Compound; Space group; System; Method; Remark; Result; expt.
GaCo2Ge; Fm-3m; -; PBEsol+DMFT; -; Sommerfeld coefficient 25.920 mJ/(mol K²); -
tetragonal molybdenum monoboride (MoB); -; under 4 GPa; PBEsol+DMFT; -; Sommerfeld coefficient 1.600 mJ/(mol K²); MoB (phase not stated) at ambient pressure: Sommerfeld coefficient = 2.32 mJ/(mol K²)
Cu2LiK2Cl6; C2/m; -; r²SCAN+U+rVV10; -; "energy above the ground-state hull 73 meV/atom; DOS(EF) 0.37 per eV per atom; bare Sommerfeld coefficient 9.6 mJ/(mol K²); ρ 2.66 g cm⁻³"; -
AuFe2CrN; P4/mmm; -; PBEsol+DMFT; -; Sommerfeld coefficient 96.55 mJ/(mol K²); -
Ce10S19; P42/n; -; DFT-r2SCAN; -; "energy above the ground-state hull 9 meV/atom; E_coh 5.43 eV per atom; DOS(EF) 0.05 per eV per atom; bare Sommerfeld coefficient 3.2 mJ/(mol K²); ρ 5.03 g cm⁻³"; -
monoclinic triiron tetraselenide (Fe3Se4); -; -; r²SCAN+rVV10; -; "constant-volume heat capacity at 50 K 62.3 J/(mol K); constant-volume heat capacity at 100 K 123.9 J/(mol K); constant-volume heat capacity at 200 K 158.9 J/(mol K); constant-volume heat capacity at 298 K 167.3 J/(mol K); constant-volume heat capacity at 600 K 172.9 J/(mol K); constant-volume heat capacity at 1000 K 173.6 J/(mol K)"; heat capacity = 220.1 J/(mol K) (298.15 K, assessed value quoted in a review)
glassy Si0.08C0.63N0.07H0.22 (mass density 1.987 g cm⁻³); -; -; r²SCAN+rVV10; a learned potential made the glass; "vibrational entropy (300 K) 0.846 k_B per atom; zero-point energy (ZPE) 182 meV/atom"; -
Ni5Zn; Cmmm; uniaxial strain ε = +3% along [100]; PBEsol+DMFT; -; Sommerfeld coefficient 65.76 mJ/(mol K²); -